We ran r²SCAN on a sheet of ordered GeSe0.5Te0.5 (+1.5% in-plane biaxial strain) (remark: doubtful: it relaxed to a cell whose proportions differ from the given one's by over 8%) and found that its lowest optical phonon at the zone centre (negative if imaginary) is 66.60 cm⁻¹.

When delta-AuSn [P63/mmc] is calculated with r²SCAN, the rms displacement along one axis at 298 K (Au) is 0.122 Å and the rms displacement along one axis at 298 K (Sn) is 0.115 Å.

We ran r²SCAN on CuEuOSe [P4/nmm] and found that its shear modulus is 31.1 GPa, its Young's modulus is 79.5 GPa, its Poisson ratio is 0.28, its density is 7.34 g/cm³, its hydrostatic bulk modulus is 57.3 GPa and its universal anisotropy index is 0.74.

When Al5AgTi4 [P4/mmm] is calculated with r²SCAN, the theoretical band gap is 0.0 eV.

When orthorhombic PtGe is calculated with rev-vdW-DF2, the volume is 17 Å³ per atom. Measurements on it find a volume of 16.08 Å³/atom (diffraction).

We ran r²SCAN on Ce2O2S [P-3m1] and found that its electrons per atom (filled shells, Ce 5d) is 1.3, its band centre from the valence band top (filled shells, Ce 5d) is -5.00 eV, its electrons per atom (filled shells, Ce 4f) is 1.2, its band centre from the valence band top (filled shells, Ce 4f) is -0.71 eV, its electrons per atom (filled shells, O 2p) is 4.7 and its band centre from the valence band top (filled shells, O 2p) is -4.89 eV.

We ran r2SCAN+U+rVV10 on ReFeF7 [C2/c] and found that its magnetic moment is 0.0 μB per atom.

We ran GGA-PBEsol on Ni2RhCr [P4/mmm] and found that its density of states within about 0.4 eV of the Fermi level is 1.224 states/eV per atom, its spin polarisation near the Fermi level is 48.90 % and its largest spin moment on one atom is 1.798 μB.

We ran r2SCAN+rVV10 on C6H4N3NaO3S [P21/c] and found that its elastic constant (C44) is 10.9 GPa, its elastic constant (C55) is 7.0 GPa, its elastic constant (C66) is 4.3 GPa, its elastic constant (C15) is 9.3 GPa, its elastic constant (C25) is -1.1 GPa and its elastic constant (C35) is 2.4 GPa.

When C5H4N2O2 [P21/m] (at 2 GPa) is calculated with HISS, the electron effective mass is 2.33 electron masses.

When Ga2PtSr [Cmcm] is calculated with r²SCAN, the wavelength (dip in reflectance) is 620 nm and the reflectance (dip in reflectance) is 56 %.

When RuRb2BrCl5 [I4mm] is calculated with r2SCAN+rVV10, the magnetic moment is 0.0 μB per atom.